DFT results

Task: estimate the DFT-PBEsol result for ordered Mg0.25Cd0.75Ag [Im-3m, no. 229].
Answer: bulk modulus 92 GPa

Q: What does DFT-r2SCAN give for SmPdCd [P-62m] (remark: 4f moments left out)?
A: The magnetic moment per atom is 0.00 μB per atom.

Experimentally, NiHg (P4/mmm) has a volume of 13.99 Å³/atom (diffraction).
Task: estimate the DFT-PBE result for NiHg [Pm-3m, no. 221].
Answer: cell volume per atom 15.6 Å^3/atom

Task: estimate the r2SCAN+D4 result for HfI3 [P6_3/mcm, no. 193].
Answer: crystallographic density D_x 6.04 g/cc, formation energy with respect to competing phases -35 meV per atom and electronic DOS g(E_F) 0.33 per eV per atom

Task: estimate the DFT-PBE result for CePd6Bi [Fm-3m, no. 225].
Answer: crystallographic density D_x 11.45 g/cc, formation energy with respect to competing phases 44 meV per atom, cohesion energy 4.13 eV/atom and electronic DOS g(E_F) 1.04 per eV per atom

Task: estimate the DFT-r2SCAN result for TlOF [Fddd, no. 70].
Answer: formation energy from the elements -1.38 eV/atom

In the lab, unstrained Bi2O2Se (I4/mmm) shows a thermal conductivity of 1 W/(m K) (polycrystal, 295 K, measured total). In the lab, unstrained Bi2O2Se (I4/mmm) shows a thermal conductivity of 1.74 W/(m K) (single crystal, in the basal plane, 300 K, frequency-domain thermoreflectance) and a thermal conductivity of 0.92 W/(m K) (single crystal, along c, 300 K, frequency-domain thermoreflectance).
Q: What does DFT-PBEsol give for Bi2O2Se [I4/mmm, no. 139] (+0.75% biaxial strain in the (001) plane)?
A: The lowest ω_opt(Γ) (< 0 if imaginary) is 43.81 1/cm, the average lattice thermal conductivity at 300 K is 2.070 W/m·K, the 300 K lattice thermal conductivity (LTC) transverse to the c axis is 2.494 W/m·K, the κ_L along the c axis at 300 K is 1.221 W/m·K and the average lattice thermal conductivity of the isotopically pure crystal at 300 K is 2.079 W/m·K.

Q: What does DFT-r2SCAN give for PbSnS2 [Pmc2_1, no. 26]?
A: The total (electronic + ionic) dielectric constant is 28.7.

Task: estimate the DFT-r2SCAN result for Sr2NiH6 [I4/mmm].
Answer: crystallographic density D_x 4.10 g/cc, formation energy with respect to competing phases 11 meV per atom, cohesion energy 2.99 eV/atom and electronic DOS g(E_F) 0.09 per eV per atom

Q: What does mBJ give for chernovite-(Y) (YAsO4)?
A: The calculated minimum direct energy gap is 5.749 eV.

Q: What does r2SCAN+rVV10 give for CsTi2Bi2O [P4/mmm, no. 123] (remark: the magnetic order is undecided)?
A: The magnetic moment per atom is 0.00 μB per atom.

Q: What does DFT-r2SCAN give for Al3Cu [Pm-3m, no. 221] (remark: doubtful: it includes the strain energy of another functional's geometry)?
A: The mixing enthalpy (reference states: Cu and Al, both in space group Fm-3m) is -37.02 meV per atom.

Task: estimate the PET-OMat-S (machine-learned potential) result for AlB3N4 [P6_3mc, no. 186].
Answer: cell volume per atom 7.1 Å^3/atom

Task: estimate the DFT-PBEsol result for VWSi4 [P4/mmm, no. 123].
Answer: lowest ω_opt(Γ) (< 0 if imaginary) 194.2 1/cm, ρ_ph(300 K) in the ab plane 12.72 μΩ cm, c-axis resistivity due to electron-phonon scattering at 300 K 26.97 μΩ cm, dimensionless electron–phonon coupling λ_el-ph 0.171 and average distance an electron travels between collisions at 300 K 12.78 nm

Q: What does GFN1-xTB (tight binding) give for GeSi3 [P3m1] (-1.5% uniaxial strain along [0001])?
A: The CBM effective mass is 0.30 m₀.

Q: What does r2SCAN+D4 give for C4N4S [Cm, no. 8]?
A: The magnetic moment per atom is 0.00 μB per atom.

Experiment gives CdSe (P63mc) a band gap of 1.8 eV (hexagonal).
Q: What does DFT-r2SCAN give for wurtzite CdSe [P63mc]?
A: The calculated minimum direct energy gap is 1.084 eV.

Q: What does DFT-r2SCAN give for FeNiGa [P6_3/mmc, no. 194]?
A: The magnetic moment per atom is 1.03 μB per atom.

Q: What does r2SCAN+rVV10 give for AcS [Fm-3m, no. 225]?
A: The crystallographic density D_x is 7.68 g/cc, the formation energy with respect to competing phases is -103 meV per atom, the cohesion energy is 5.79 eV/atom and the electronic DOS g(E_F) is 0.53 per eV per atom.

As measured, AgF2 (Pbca) has a formation enthalpy of -86 kcal/mol (298 K).
Task: estimate the r2SCANh result for orthorhombic AgF2.
Answer: formation energy from the elements -1.33 eV/atom

Task: estimate the DFT-PBEsol result for B11 ZrAg [P4/nmm, no. 129] (remark: doubtful).
Answer: c-axis resistivity due to electron-phonon scattering at 300 K 15.85 μΩ cm and dimensionless electron–phonon coupling λ_el-ph 0.269

Task: estimate the DFT-r2SCAN result for KSnF3 [P-1, no. 2].
Answer: high-frequency relative permittivity 2.65, lowest zone-centre optical mode frequency 30 1/cm and highest optical phonon frequency for q → 0 including the nonanalytic term 506 1/cm

Task: estimate the MACE-MPA-0+D3(BJ) (machine-learned potential) result for a sheet of monoclinic InSe [C2/m] (3 layers).
Answer: cleaving energy 0.50 J/m^2

Task: estimate the r2SCAN+U result for LiFeTiO4 [Cm].
Answer: calculated energy gap 1.90 eV